Calculations on ZrTiAl (space group Cmcm) with r2SCAN yield an energy above the ground-state hull of 57 meV atom⁻¹, a cohesive energy of 5.00 eV per atom, a N(E_F) of 0.68 per eV per atom, a bare electronic specific heat coefficient γ of 4.83 mJ/(mol K²) and a density of 4.92 g/cm³.
Calculations on orthorhombic Y3GaS2 (space group Immm, #71) with r2SCAN yield an energy above the ground-state hull of 14 meV atom⁻¹, a cohesive energy of 5.30 eV per atom, a N(E_F) of 0.18 per eV per atom, a bare electronic specific heat coefficient γ of 2.52 mJ/(mol K²) and a density of 4.88 g/cm³.
With PBEsol+DMFT, we obtain for tetragonal Co2GaAl (space group P4/mmm, #123) a Sommerfeld constant of 5.848 mJ/(mol K²).
With r²SCAN+rVV10, we obtain for KTlO (space group C2/m) a S_vib at 50 K of 18.3 J/(mol K), a S_vib at 100 K of 44.7 J/(mol K), a S_vib at 200 K of 84.0 J/(mol K), a S_vib at 298 K of 111.0 J/(mol K), a S_vib at 600 K of 161.1 J/(mol K) and a S_vib at 1000 K of 198.9 J/(mol K).
Calculations on Ti4AuAlC2 (space group P-6m2) with r2SCAN yield an energy above the ground-state hull of 30 meV atom⁻¹, a cohesive energy of 5.88 eV per atom, a N(E_F) of 0.57 per eV per atom, a bare electronic specific heat coefficient γ of 10.80 mJ/(mol K²), a density of 6.59 g/cm³ and a SOC-corrected formation energy of -0.766 eV per atom.
With r²SCAN+rVV10, we obtain for tetragonal Eu4As2O (space group I4/mmm, #139) a S_vib at 50 K of 56.7 J/(mol K), a S_vib at 100 K of 135.1 J/(mol K), a S_vib at 200 K of 238.0 J/(mol K), a S_vib at 298 K of 303.1 J/(mol K), a S_vib at 600 K of 422.8 J/(mol K) and a S_vib at 1000 K of 511.0 J/(mol K).
Calculations on trigonal Pd2GaTe3 (space group P-3m1, #164) with r²SCAN+rVV10 yield an energy above the ground-state hull of 92 meV atom⁻¹, a cohesive energy of 3.58 eV per atom, a N(E_F) of 0.31 per eV per atom, a bare electronic specific heat coefficient γ of 4.38 mJ/(mol K²), a density of 7.81 g/cm³ and a SOC-corrected formation energy of -0.330 eV per atom.
Calculations on rock-salt zinc monoxide (ZnO) with PET-OMAD-S (machine-learned potential) yield an orientation-averaged linear thermal expansion coefficient α_L(300 K) of 18.04 ppm/K, an average Grüneisen parameter at 300 K of 2.597, a Cp (300 K) of 45.04 J/(mol K) and an entropy at 298.15 K of 48.32 J/(mol K). As measured, ZnO (Fm-3m) has a linear thermal expansion coefficient of 15.9 10⁻⁶/K (nanostructure, 298 K, X-ray powder diffraction). As measured, ZnO (P63mc) has a Grüneisen parameter of 0.81. As measured, ZnO (wurtzite, P63mc) has a heat capacity of 40.2 J/(mol K) (298 K). As measured, ZnO (zincite, P63mc) has a standard entropy of 43.9 J/(mol K) (298 K).
With r2SCAN, we obtain for a-W58Cu25Fe17 (remark: a learned potential made the glass; some cells are partly ordered) a vibrational entropy at 300 K of 4.28 k_B per atom and a ZPE of 29.0 meV atom⁻¹.
Calculations on tetragonal WMo2O6 (space group P4_2/mnm, #136) with r²SCAN+U yield a S_vib at 50 K of 8.1 J/(mol K), a S_vib at 100 K of 34.2 J/(mol K), a S_vib at 200 K of 99.9 J/(mol K), a S_vib at 298 K of 160.2 J/(mol K), a S_vib at 600 K of 292.5 J/(mol K) and a S_vib at 1000 K of 401.4 J/(mol K).
Calculations on tetragonal TiNbVSn (space group P4/nmm, #129) (double counting: fixed, bands: pbesol, kelvin: 600) with PBEsol+DMFT at 600 K with a fixed double counting yield a relative DMFT spectral weight of the magnetic ions at the poorer gap edge (taken as 0 for no gap or a gap set by a wide band) of 0.00 % and an electronic heat capacity coefficient by DMFT of 6.8 mJ/(mol K²).
Calculations on orthorhombic HfIrPt (space group Cmcm, #63) with r2SCAN yield an energy above the ground-state hull of 98 meV atom⁻¹, a cohesive energy of 7.34 eV per atom, a N(E_F) of 0.42 per eV per atom, a bare electronic specific heat coefficient γ of 2.94 mJ/(mol K²), a density of 18.64 g/cm³ and a SOC-corrected formation energy of -0.942 eV per atom.
Calculations on V3Ni2N (space group P4132) with r2SCAN yield an energy above the ground-state hull of 53 meV atom⁻¹, a cohesive energy of 5.30 eV per atom, a N(E_F) of 0.94 per eV per atom, a bare electronic specific heat coefficient γ of 13.32 mJ/(mol K²) and a density of 7.34 g/cm³.
Calculations on Hf3Mn2Ru (space group Cmmm) with r2SCAN yield an energy above the ground-state hull of 88 meV atom⁻¹, a cohesive energy of 5.60 eV per atom, a N(E_F) of 0.52 per eV per atom, a bare electronic specific heat coefficient γ of 7.32 mJ/(mol K²), a density of 12.48 g/cm³ and a SOC-corrected formation energy of -0.307 eV per atom.
With r²SCAN+rVV10, we obtain for triclinic diarsenic triselenide (As2Se3) (space group P-1, #2) a heat capacity C_v at 50 K of 51.5 J/(mol K), a heat capacity C_v at 100 K of 85.5 J/(mol K), a heat capacity C_v at 200 K of 111.0 J/(mol K), a heat capacity C_v at 298 K of 118.0 J/(mol K), a heat capacity C_v at 600 K of 123.0 J/(mol K) and a heat capacity C_v at 1000 K of 124.0 J/(mol K). As measured, As2Se3 (P21/c) has a heat capacity of 121.6 J/(mol K) (298 K).
With PBEsol+DMFT, we obtain for orthorhombic Au4TiCu (space group Amm2, #38) ((1+1) SL) a Sommerfeld constant of 22.104 mJ/(mol K²).
With r²SCAN+rVV10, we obtain for monoclinic Cu2HgSnTe2S2 (space group C2, #5) an energy above the ground-state hull of 53 meV atom⁻¹, a cohesive energy of 3.21 eV per atom, a N(E_F) of 0.003 per eV per atom, a bare electronic specific heat coefficient γ of 0.064 mJ/(mol K²), a density of 6.33 g/cm³ and a SOC-corrected formation energy of -0.256 eV per atom.
With r2SCAN, we obtain for cubic CuIn2 (space group Fm-3m, #225) a lowest Γ-point phonon frequency excluding acoustic modes (imaginary reported as negative) of 122.6 cm^-1, an orientation-averaged linear thermal expansion coefficient α_L(300 K) of 19.49 ppm/K, an average Grüneisen parameter at 300 K of 2.007, a Cp (300 K) of 75.96 J/(mol K) and an entropy at 298.15 K of 126.09 J/(mol K).
Calculations on PdCd (space group P4/mmm) with r²SCAN, harmonic yield a high-to-low edge ratio of the lowest-lying vibrational band gap at the r2SCAN level (1 if no gap opens) of 1, a vibrational zero-point energy at the r²SCAN level of 22.1 meV atom⁻¹ and a r2SCAN vibrational entropy at 298 K of 81.4 J/(mol K).
Calculations on a (100) film of Ni2Si (about 8 Å thick) with PBEsol+DMFT yield a Sommerfeld constant of 2.700 mJ/(mol K²).
With PBEsol+DMFT, we obtain for MoRhCo6 (space group P4/mmm) a Sommerfeld constant of 67.728 mJ/(mol K²).
Calculations on orthorhombic Y3AlO6 (space group Cmc2_1, #36) with r²SCAN, harmonic yield a r2SCAN vibrational entropy at 298 K of 181 J/(mol K), a frequency of the top phonon branch at Γ at the r2SCAN level, ignoring LO-TO splitting of 757 cm^-1, a frequency of the most unstable phonon mode from r2SCAN (negative, or 0 if all modes are stable) of 0 cm^-1, a lowest zone-center optical phonon frequency from r2SCAN (imaginary modes shown as negative) of 100 cm^-1, a mean vibrational frequency from the r²SCAN functional of 366 cm^-1 and a vibrational zero-point energy at the r²SCAN level of 68.0 meV atom⁻¹.
With r2SCAN, we obtain for Ba8MgIn2 (space group Immm) an energy above the ground-state hull of 50 meV atom⁻¹, a cohesive energy of 2.29 eV per atom, a N(E_F) of 0.63 per eV per atom, a bare electronic specific heat coefficient γ of 16.2 mJ/(mol K²) and a density of 4.34 g/cm³.
With r²SCAN+rVV10, we obtain for trigonal Bi4AuTe7 (space group P-3m1, #164) an energy above the ground-state hull of 55 meV atom⁻¹, a cohesive energy of 2.81 eV per atom, a N(E_F) of 0.59 per eV per atom, a bare electronic specific heat coefficient γ of 16.8 mJ/(mol K²), a density of 8.15 g/cm³ and a SOC-corrected formation energy of -0.121 eV per atom.
With r2SCAN, we obtain for TbPdZn (space group P-62m) an energy above the ground-state hull of 10 meV atom⁻¹, a N(E_F) of 0.69 per eV per atom, a bare electronic specific heat coefficient γ of 4.89 mJ/(mol K²) and a density of 9.40 g/cm³.
Calculations on tetragonal YLuCu4O8 (space group I-4, #82) with PBEsol+DMFT yield a Sommerfeld constant of 39.10 mJ/(mol K²).
With PBEsol+DMFT, we obtain for trigonal CoCuIn3 (space group P3m1, #156) a Sommerfeld constant of 6.605 mJ/(mol K²).
With r2SCAN, we obtain for tetragonal CoPtSi4 (space group P4/mmm, #123) an orientation-averaged linear thermal expansion coefficient α_L(300 K) of 8.243 ppm/K, an average Grüneisen parameter at 300 K of 1.748, a Cp (300 K) of 130.62 J/(mol K) and an entropy at 298.15 K of 135.42 J/(mol K).
With r²SCAN, harmonic, at constant volume, we obtain for rhombohedral HfZrN2 (space group R-3m, #166) a molar heat capacity at constant volume at 298 K (harmonic, r²SCAN) of 79.2 J/(mol K).
With r2SCAN, we obtain for CrFeCo6 (space group P-6m2) an energy above the ground-state hull of 173 meV atom⁻¹, a cohesive energy of 4.45 eV per atom, a N(E_F) of 0.78 per eV per atom, a bare electronic specific heat coefficient γ of 14.72 mJ/(mol K²) and a density of 8.68 g/cm³.
Calculations on tetragonal La4Sb3Te (space group I4/mmm, #139) with r²SCAN+rVV10 yield an energy above the ground-state hull of 0.0 meV atom⁻¹, a cohesive energy of 5.12 eV per atom, a N(E_F) of 0.29 per eV per atom, a bare electronic specific heat coefficient γ of 5.36 mJ/(mol K²), a density of 6.31 g/cm³ and a SOC-corrected formation energy of -1.642 eV per atom.
Calculations on orthorhombic SrTi2O5 (space group Cmcm, #63) with r²SCAN, harmonic, at constant volume yield a molar heat capacity at constant volume at 298 K (harmonic, r²SCAN) of 153.6 J/(mol K).